Simulation summary

At the r²SCAN level, the (110) Ir4Si5 surface (P2_1/m, monoclinic) (Si termination above Si and 3 Si) shows a mean of the two principal surface stresses (tension positive) of 0.1 N/m. At the r²SCAN level, CaNiAs (I4_1md, tetragonal) shows a main component V_zz of the EFG tensor at Ca of 0.16 ×10²¹ V/m², a Ca quadrupolar asymmetry parameter η_Q of 0.75, a magnitude of C_Q(Ca) of 0.157 MHz, a highest NQR transition frequency for Ca of 0.032 MHz, a main component V_zz of the EFG tensor at Ni of 2.42 ×10²¹ V/m² and a Ni quadrupolar asymmetry parameter η_Q of 0.19. According to r²SCAN, Y2AgAu3Zn4 (P-4m2, tetragonal) has a main component V_zz of the EFG tensor at Y of 5.58 ×10²¹ V/m² and an Y quadrupolar asymmetry parameter η_Q of 0.09. At the MACE-MPA-0 (machine-learned potential) level, Mn2Co5Si (Pbam, orthorhombic) shows a V/N of 11 A^3/atom. At the r²SCAN level, Y4GaC2S (P-6m2, hexagonal) shows an interband ε_2 at 3 eV of 5.1 and an interband ε_2 at 5 eV of 7.6. At the r²SCAN level, BaPb2Ti2O7 (R32, rhombohedral) shows a barium 5p occupation number per atom of 5.9, a centre of gravity of the occupied Ba 5p states with respect to the top of the valence band of -10.46 eV, a lead 6s occupation number per atom of 1.7, a centre of gravity of the occupied Pb 6s states with respect to the top of the valence band of -5.38 eV, a lead 6p occupation number per atom of 1.1 and a centre of gravity of the occupied Pb 6p states with respect to the top of the valence band of -2.37 eV. At the r²SCAN level, Pd5InP (P4/mmm) shows a theoretical E_g of 0.0 eV. According to BEEF-vdW, SrAu2MgGe (Imm2) has a ΔE_f of -0.5 eV per atom. According to r²SCAN, HfFeP (P-62m, hexagonal) has a bare plasma frequency ω_pl of 2.09 eV, a √⟨v_F²⟩ of 2.95 ×10⁵ m/s, a ρ_0λ product of 35.3 ×10⁻¹⁶ Ω m², a ħω_p,min of 1.34 eV, a largest intraband plasma frequency of 3.08 eV and a ρλ along the most favorable axis of 17.1 ×10⁻¹⁶ Ω m². According to SevenNet-l3i5 (machine-learned potential), zinc-blende mercury(II) sulfide (+1.2% uniaxial strain along [110]) has a V/N of 27 A^3/atom. Experimentally, unstrained HgS (F-43m) has a volume of 25.05 Å³/atom (diffraction). According to r²SCAN, Rb2ThF6 (P-62m, hexagonal) has a main component V_zz of the EFG tensor at Rb of 5.23 ×10²¹ V/m², a Rb quadrupolar asymmetry parameter η_Q of 0.00, a magnitude of C_Q(Rb) of 16.9 MHz, a highest NQR transition frequency for Rb of 8.45 MHz, a main component V_zz of the EFG tensor at Th of -6.83 ×10²¹ V/m² and a Th quadrupolar asymmetry parameter η_Q of 0.00. According to r²SCAN, BaCaGaF7 (P2/c, monoclinic) has a √⟨u_a²⟩ of Ba at 298 K of 0.102 Å, a √⟨u_b²⟩ of Ba at 298 K of 0.105 Å, an rms thermal displacement of Ba atoms parallel to c at 298 K of 0.090 Å, a √⟨u_a²⟩ of Ca at 298 K of 0.086 Å, a √⟨u_b²⟩ of Ca at 298 K of 0.087 Å and an rms thermal displacement of Ca atoms parallel to c at 298 K of 0.089 Å. At the HSE06 + spin-orbit coupling level, Zn0.6875Mg0.3125S0.1875Se0.8125/Ge on GaAs(110) (remark: this method failed a lab check: barrier for electrons) shows a conduction band lineup (Ge measured from Zn0.6875Mg0.3125S0.1875Se0.8125) of -0.043 eV. According to r²SCAN+rVV10 with HSE06 band edges, Cu vacancy in AgCuZnSnTe4 (I-4) (in the growth that favours it most) has a ΔE_f(q = 0) with the Fermi energy at the VBM of 0.44 eV and a ΔE_f(q = -1) with the Fermi energy at the VBM of 0.49 eV. According to HSE06, on the structure from r²SCAN+rVV10, of the electrons alone, at long wavelengths, orthorhombic Y2TiO5 has a birefringence Δn calculated with HSE06 of 0.026 and an index of refraction calculated with HSE06 of 1.962. At the r²SCAN+rVV10 level, Pb2AcAgS4 (Cmcm) shows a formation energy relative to the convex hull of 55 meV/atom, an atomization energy per atom of 4.31 eV per atom, a density of 7.12 g/cm3 and a formation energy with SOC of -1.059 eV per atom. At the HSEsol level, Cs2SiSe4 (C2/m, monoclinic) shows a V/N of 35 A^3/atom. In the lab, Cs2SiSe4 (C2/m) shows a volume of 35.12 Å³/atom (298 K, diffraction). At the r²SCAN+rVV10 level, the (001) InGaAs2 surface (I-42d, tetragonal) (a half-occupied layer of As termination above InGa) shows an outward shift δz of outer As atoms with respect to mid-slab of 0.05 Å. According to r²SCAN, SrMgAu2Al (I-4m2, tetragonal) has a bulk modulus K of 67 GPa. According to HSE, Cs4KHg3F12 (Im-3m, cubic) has a maximum absolute local magnetic moment on Hg (atomic-sphere integration) of 0.12 Bohr magnetons. According to WC, CeAu2Al (Fm-3m, cubic) has a net magnetic moment μ of 0.1 μ_B/atom. According to PET-OMat-S (machine-learned potential), NbTi3Sb2P2 (P3m1, trigonal) (+3% uniaxial strain along [0001]) has a V/N of 18 A^3/atom. According to r²SCAN, TaRuSb (F-43m, cubic) has an electron effective mass for density of states calculations of 0.71 m₀, a conduction band effective density of states N_c at 300 K of 1.5e+19 per cm³, an energy separation between the two lowest conduction bands of 1.04 eV, an effective mass of a hole (m*_h) of 0.70 m₀, a density-of-states mass m_d* for holes of 2.8 m₀ and a valence-band effective DOS at 300 K of 1.2e+20 per cm³. According to r²SCAN, BaPt3As (Cmcm) has an interband ε_2 at 3 eV of 14 and an interband ε_2 at 5 eV of 6.2. According to r²SCAN, ScCuGe2 (Cmcm, orthorhombic) has a 400–700 nm absorption cross section per volume of a sphere in water in the small-particle limit of 13 μm²/μm³ and a 700–1350 nm absorption cross section per volume of a sphere in water in the small-particle limit of 4.0 μm²/μm³. According to r²SCAN, Y2AlBN4 (P-6m2, hexagonal) has a V/N of 15 A^3/atom. At the rVV10 level, a (001)-oriented film of BaCaSn (about 10 Å thick, with Pd for the outermost Ba) shows a workfunction of 3.6 eV. According to r²SCAN, NbNi8 (I4/mmm, tetragonal) has a niobium 4d occupation number per atom of 4.4, an occupied Nb 4d band center relative to the Fermi level of -3.57 eV, a nickel 3d occupation number per atom of 8.8 and an occupied Ni 3d band center relative to the Fermi level of -2.14 eV. At the r²SCAN level, Sr3Ir2Ga3 (Cmcm, orthorhombic) shows an interband ε_2 at 0.5 eV of 68, an interband ε_2 at 0.75 eV of 49, an interband ε_2 at 1 eV of 27, an interband ε_2 at 1.25 eV of 18, an interband ε_2 at 1.5 eV of 16 and an interband ε_2 at 2 eV of 15. At the r²SCAN level, BaRhIrB2 (I-4m2, tetragonal) shows an elastic tensor component C11 of 264 GPa, an elastic tensor component C12 of 99.2 GPa, an elastic tensor component C13 of 37.5 GPa, an elastic tensor component C33 of 132 GPa, an elastic tensor component C44 of 29.7 GPa and an elastic tensor component C66 of 136 GPa. At the r²SCAN+rVV10 level, defect chalcopyrite cadmium gallium telluride (at 300 K) shows a cubic anharmonicity of the forces at classical thermal amplitudes as a percentage of the harmonic term of 19, a % of heat-carrying phonon scattering from 4ph processes of 10 and a Wigner coherence term as a percentage of total κ_L of 1. According to r²SCAN+U, BaAgNiF6 (C2, monoclinic) has a bulk modulus K of 58 GPa.